Calculated properties

| crystal | symmetry | system | experimental value | method | remark | highest Γ-point phonon frequency [cm⁻¹] |
|---|---|---|---|---|---|---|
| K₂NHS₂O₆ | C2/c | - | - | r2SCAN | has imaginary modes; without LO-TO splitting | 3549 |
| Li₂B₁₀H₁₀ | P6₄22 | - | - | r2SCAN | without LO-TO splitting | 2605 |
| wurtzite BP | - | +1.5% biaxial strain in the (11-20) plane | unstrained BP (zinc blende, F-43m): highest zone-centre phonon 794 cm⁻¹ (300 K, Raman scattering) | PBEsol | without LO-TO splitting | 798 |
| HfTiSi₂S₈ | I-4m2 | -0.75% uniaxial strain along [100] | - | PBEsol | without LO-TO splitting | 600 |
| SrTiCl₆ | R-3m | - | - | PBEsol | without LO-TO splitting | 341 |
| NaKSeS | P3m1 | - | - | PBEsol | without LO-TO splitting | 289 |
| PdTe₅ | P2/m | +3.6% shear strain between [100] and [010] | - | PET-OMAD-S (machine-learned potential) | without LO-TO splitting | 163 |
| HfS | I4₁md | on the lattice of TiS | - | CHGNet 0.3.0 (machine-learned potential) | without LO-TO splitting | 425 |
| Zr₂AgCu | P4mm | - | - | PBEsol | without LO-TO splitting | 219 |
| CrSi | P213 | - | - | r2SCAN | without LO-TO splitting | 493 |
| CdI2-type SiS₂ | P-3m1 | +0.5% uniaxial strain along [11-20] | unstrained SiS2 (bulk chain structure of edge-sharing tetrahedra, Ibam): highest zone-centre phonon 630 cm⁻¹ (Raman) | BEEF-vdW | without LO-TO splitting | 561 |
| Si2CGe | P-4m2 | - | - | r2SCAN | without LO-TO splitting | 662 |
| Bi2Cu2HfO4Se2 | I4/mmm | - | - | r2SCAN | has imaginary modes; without LO-TO splitting | 607 |
| Cr₄Al₁₁ | P-1 | - | - | r2SCAN | has imaginary modes; without LO-TO splitting | 417 |
| CoNiAl₂ | P4/mmm | on the lattice of CoNiZn2 | - | SevenNet-0 (machine-learned potential) | doubtful: it relaxed to a cell whose proportions differ from the given one's by over 8%; without LO-TO splitting | 275 |
| Na₂AuSb | Cmcm | - | - | r²SCAN+rVV10 | without LO-TO splitting | 205 |